Simulation summary

When LaAu2 in P6/mmm is calculated with r²SCAN, the magnetic moment is 0.0 Bohr magnetons per atom.

When NiMnC2N2 in P2_1/m is calculated with the learned potential PET-OMATPES, at its own relaxed structure and not DFT's, the MLIP-relaxed volume is 12.97 Å3/atom, the MLIP formation energy (MLIP-relaxed structures) is 0.069 eV/atom and the formation energy with respect to competing phases, with relaxations and energies from the same ML interatomic potential is 285 meV atom⁻¹.

We ran r²SCAN on CrNi3B5 in Cmcm and found that its largest atom-resolved magnetic moment is 1.72 Bohr magnetons, its magnetic polarization J is 0.00 T, its unsigned degree of spin polarisation at EF is 0.0 % and its energetic preference for ferromagnetism over the lowest-lying alternative ordering is -57 meV per magnetic atom.

We ran r²SCAN on Th2Au2Zn in P4/mbm and found that its magnetic moment is 0.0 Bohr magnetons per atom.

Experimentally, MoTe2 (P63/mmc) has a smallest direct gap of 1.06 eV (roughly, as the A exciton's energy, at an unstated temperature, by spectroscopic ellipsometry, on exfoliated multilayer flakes). We ran HSE06 on 3R-MoTe2 in R3m and found that its calculated Eg^dir is 1.53 eV.

We ran r²SCAN+rVV10 on RbAgTe in Pmma and found that its magnetic moment is 0.0 Bohr magnetons per atom.

When CaCoGe3 in I4mm is calculated with r²SCAN, the ρ_calc is 5.91 g cm⁻³, the energy of cohesion is 4.04 eV/atom and the total density of states (TDOS) at EF is 0.36 per eV per atom.

When CoPtO2 in R-3m is calculated with r²SCAN+rVV10, the atomic volume is 10 Å3/atom.